DFT results

magnesium orthovanadate (Cmce), uniaxial strain ∥ [001]: +3.6% by GGA-PBEsol → calculated min. direct gap 3.361 eV; vs expt.: unstrained Mg3V2O8 (Cmce): optical gap = 3.85 eV (fundamental absorption boundary, optical absorption)
Tm5S7 (C2/m) by r²SCAN → formation energy -2.4 eV/atom
YSb (100)/BPO4 (100) by r²SCAN+rVV10 (remark: this method failed a lab check: work of separation) → interfacial work of separation 0.351 J m-2
magnesium molybdate (C2/c) by HSE → electronic contribution to the dielectric constant 3.68, refraction index 1.92, refractive index anisotropy (Δn) 0.164, optical reflectivity at photon energies below Eg 0.099, electronic polarizability αe 7.86 Å³ per formula unit; vs expt.: MgMoO4 (C2/m): refractive index = 1.82 (powder, at 589 nm, least principal value, grain immersion in white light)
InAl2As3 (Cc), holes by r²SCAN with spin–orbit coupling → Seebeck coefficient S at T = 300 K and doping concentration 1e+18 cm⁻³ 484 uV/K, Seebeck coefficient S at T = 300 K and doping concentration 1e+19 cm⁻³ 291 uV/K, Seebeck coefficient S at T = 300 K and doping concentration 1e+20 cm⁻³ 131 uV/K, Seebeck coefficient S at T = 300 K and doping concentration 1e+21 cm⁻³ 49 uV/K
amorphous Si0.68Mg0.32O1.68 by a learned potential → mass per unit volume 2.410 g/cm³, number density n 72.374 atoms/nm³, coordination number averaged over all cations 4.191
tritin tetroxide (P21/c), isolated sheet, number of layers: 1 by r²SCAN+D3(BJ) → cleaving energy 0.4 J m-2
C30H32Cl2Cu2N6O2S2 (C2/m) by r²SCAN+rVV10 → bulk modulus B 18 GPa